Calculated properties

Q: What does r2SCAN give for Ta2W (I4/mmm)?
A: The real part of the relative permittivity at 633 nm is 1.5 and the ε″(633 nm) is 19.

Q: What does r2SCAN give for RbSi3BO8 (C2)?
A: The Bader partial charge averaged over Rb sites is 0.90 e, the Bader partial charge averaged over Si sites is 3.35 e, the Bader partial charge averaged over B sites is 2.47 e and the Bader partial charge averaged over O sites is -1.68 e.

Q: What does r2SCAN+rVV10 give for Sn(100) on CaTiO3(001) (orthorhombic perovskite structure) (remark: this method failed a lab check: a work of adhesion's change between two substrates)?
A: The work of separation is 0.62 J/m², the work of adhesion (lesser of the work of separation and twice the metal surface energy) is 0.62 J/m² and the Young's contact angle is 88 deg.

Task: estimate the SOGGA result for ordered Mg0.75Cd0.25 (Fm-3m) (on the lattice of Mg3Nd).
Answer: lowest ω_opt(Γ) (< 0 if imaginary) 81.56 cm⁻¹

Q: What does HSE06+D3 give for C4H5BrN2O (P-1)?
A: The cell volume per atom is 11.3 A^3/atom.
Experimentally, it has a volume of 11.53 Å³/atom (293 K, diffraction).

Q: What does r2SCAN give for Ag2PSe4 (Cmcm)?
A: The optical reflectivity R at 450 nm is 29 %, the optical reflectivity R at 550 nm is 24 %, the optical reflectivity R at 633 nm is 19 % and the optical reflectivity R at 650 nm is 18 %.

Q: What does r2SCAN give for AlB2-type lutetium diboride (P6/mmm)?
A: The 400–700 nm absorption cross section per volume of a sphere in water in the small-particle limit is 17 μm²/μm³ and the 700–1350 nm absorption cross section per volume of a sphere in water in the small-particle limit is 15 μm²/μm³.

Q: What does HSE06 give for YPd5P (P4/mmm)?
A: The computed bandgap energy is 0.00 eV.

Q: What does r2SCAN give for W70Nb12B18 glass (at.%) (remark: a learned potential made the glass)?
A: The Kubo–Greenwood electrical resistivity at 300 K is 156 micro-ohm cm.

Task: estimate the HSE06 result for Pt3NiO8 (R-3m).
Answer: computed minimum direct band gap 1.895 eV and orientationally averaged effective hole mass (harmonic average) 1.878 mₑ

Task: estimate the r2SCAN result for SrMg2Pd2Sn2 (R-3m) (remark: metallic, and in good metals electrons carry most of the heat).
Answer: bulk/shear modulus ratio 2.32, longitudinal sound velocity 3.93 km s⁻¹, shear wave velocity 2.06 km s⁻¹, Debye sound velocity v_D 2.30 km s⁻¹, Debye temperature 241 K and glass limit of κ_lat 0.56 W/m-K

Task: estimate the r2SCAN+rVV10 result for As2Te2Se(0001) (R-3m) (terminated by Te over As).
Answer: E_surf 0.18 J/m²

Task: estimate the r2SCAN result for TaW14Mo (Cmmm).
Answer: cell volume per atom 16.0 A^3/atom

Task: estimate the r2SCAN result for Mg2Rh (I4/mmm).
Answer: unscreened plasma frequency 5.6 eV, ⟨v_F²⟩^(1/2) 0.81 ×10⁶ m/s, logarithmic average phonon frequency ω_log 16 meV, Allen–Dynes root-mean-square phonon frequency ω_2 24 meV, λ⟨ω²⟩ 93 meV² and phonon energy at which the cumulative electron-phonon coupling λ(ω) reaches half its total 15 meV

Q: What does r2SCAN give for RbLi4Cu3F12 (Im-3)?
A: The Cu 3d contribution to N(E_F) in states per eV per Cu atom is 2.32 and the F 2p contribution to N(E_F) in states per eV per F atom is 0.66.

Q: What does r2SCAN give for CsEuCr2O8 (P-3m1)?
A: The principal EFG component V_zz at the Cs site is -3.17 ×10²¹ V/m², the asymmetry parameter η of the Cs EFG tensor is 0.00, the absolute value of eQV_zz/h at the cesium nucleus is 0.263 MHz, the highest ν_NQR(Cs) is 0.056 MHz, the principal EFG component V_zz at the Cr site is -0.30 ×10²¹ V/m² and the asymmetry parameter η of the Cr EFG tensor is 0.00.

Task: estimate the r2SCAN result for La5MgRe3O16 (P-1).
Answer: cell volume per atom 12.9 A^3/atom
Measurements on it find a volume of 12.86 Å³/atom (diffraction).

Q: What does r2SCAN+SOC give for conduction electrons in cotunnite-type lead(II) bromide (Pnma)?
A: The thermoelectric power at 900 K and a carrier density of 1e+18 cm⁻³ is -790 μV/K, the thermoelectric power at 900 K and a carrier density of 1e+19 cm⁻³ is -591 μV/K, the thermoelectric power at 900 K and a carrier density of 1e+20 cm⁻³ is -393 μV/K and the thermoelectric power at 900 K and a carrier density of 1e+21 cm⁻³ is -194 μV/K.

Task: estimate the r2SCAN result for Ni4GaGe3 (Cm).
Answer: width of the hyperbolic frequency range 0.00 eV and interband ε_2 averaged over 800–2500 nm 27

Q: What does r2SCAN give for Ca2PdCu4Ga3 (P-4m2)?
A: The 400–700 nm absorption cross section per volume of a sphere in water in the small-particle limit is 29 μm²/μm³ and the 700–1350 nm absorption cross section per volume of a sphere in water in the small-particle limit is 2.9 μm²/μm³.

Q: What does r2SCAN give for ordered Sn0.5Ge0.5Se0.5Te0.5 (R3m) (+1.5% biaxial strain in the (0001) plane)?
A: The E_strain is 3.028 meV/atom and the ⟨σ_∥⟩ (tension positive) is 1.137 GPa.

Q: What does r2SCAN+rVV10 give for C8H15NO6 (P1)?
A: The energy offset between the first and second valence bands is 0.05 eV.

Task: estimate the r2SCAN result for SrAgZnAl2 (Imm2).
Answer: formation energy from the elements -0.25 eV atom⁻¹

Task: estimate the r2SCAN+rVV10 result for C16H11FeNO5S2 (P-1).
Answer: E_hull 314 meV/atom, crystal binding energy relative to isolated atoms 5.18 eV atom⁻¹ and crystallographic density D_x 1.71 g/cm³

Task: estimate the r2SCAN+U result for CaBiCrO5 (Pbca).
Answer: modulus of the Cr atomic spin moment with SO coupling 0.78 μ_B and total m_s (with SOC) 1.00 μB per formula unit

Task: estimate the PBEsol result for Nb7P4 (C2/m).
Answer: electron-phonon interaction constant λ_el-ph 0.54, percentage of the electron-phonon coupling constant λ from the three lowest branches 12 %, superconducting critical temperature T_c 2.3 K, anisotropic T_c 2.3 K, T_c^McMillan 2.5 K and superconducting transition temperature from the Allen–Dynes formula 2.6 K

Task: estimate the r2SCAN result for CsScH2As2O8 (P21/c).
Answer: E_hull 0.0 meV/atom, crystal binding energy relative to isolated atoms 4.62 eV atom⁻¹ and crystallographic density D_x 3.89 g/cm³

Task: estimate the r2SCAN+U+rVV10 shifted to the HSE06 gap result for Cr3TeBr7 (P3m1).
Answer: computed offset of the absorption onset above the band gap 0.11 eV, direct absorption edge (α = 10 μm⁻¹) 2.69 eV, α at 589 nm (direct transitions only) 0.00 per μm and limiting efficiency of a 0.5-micrometre-thick solar cell based on the direct absorption spectrum 13.4 %

Task: estimate the r2SCAN+rVV10 result for ordered Cd0.25Zn0.75Se(001) (Amm2) (terminated by a half layer of Zn over 2 Se, from the bulk band edges).
Answer: surface ionization potential (IP) 5.51 eV

Task: estimate the r2SCAN result for a neutral O vacancy defect in Sr6ZrO8 (Fm-3m) (site 24e at 0.21 0 0, O-rich).
Answer: ΔE_f without atomic relaxation 7.01 eV and net moment change 0.0 μ_B

Task: estimate the r2SCAN result for PtIn6Ga2O8 (Fm-3m) (at 600 K).
Answer: frequency at 50% cumulative lattice thermal conductivity 52 cm⁻¹ and frequency at 90% cumulative lattice thermal conductivity 101 cm⁻¹

Q: What does PBEsol+DMFT at 600 K give for MgScNb3VN6 (P6322) (double counting: following, bands: pbesol, kelvin: 600)?
A: The magnetic-ion PDOS normalized to the total DOS at the poorer DMFT gap edge (0 when the gap is absent or determined by a wide band) is 0.00 %.